Simulation summary

1. copper germanate (CuGeO3) [R3c]: DFT-r2SCAN magnetic moment 0.20 μ_B/atom
2. Ti2Fe4Ga3 [P-3m1]: DFT-r2SCAN magnetic moment 0.00 μ_B/atom
3. SrAg2F8 [I422]: DFT-r2SCAN magnetic moment 0.00 μ_B/atom
4. As2TeSeS [P21/c]: r2SCAN+rVV10 magnetic moment 0.00 μ_B/atom
5. Ni2CoAl3 [Cmmm], on the lattice of Ru2CoAl3: DFT-r2SCAN magnetic moment 0.27 μ_B/atom
6. Fe4CoB2P [I4/mcm]: DFT-r2SCAN magnetic moment 1.17 μ_B/atom [observed: Fe4CoB2P (alloy, tetragonal Cr5B3 type, I4/mcm): saturation moment per atom = 0.8387 μB (5 K, SQUID magnetometry)]
7. ZrCo4Cu [F-43m]: AM05 magnetic moment 0.70 μ_B/atom
8. Ba2CuGe2O7 [P-421m]: DFT-HSE06 magnetic moment 0.00 μ_B/atom
9. Ta3VCr7Al [P3m1]: DFT-r2SCAN magnetic moment 0.00 μ_B/atom
10. vanadium mononitride (VN) [P63/mmc]: DFT-r2SCAN magnetic moment 0.00 μ_B/atom
11. Cr3PtB3 [Cmcm]: DFT-r2SCAN magnetic moment 0.00 μ_B/atom
12. BaVC [P4/nmm]: DFT-r2SCAN (remark: the magnetic order is undecided) magnetic moment 0.00 μ_B/atom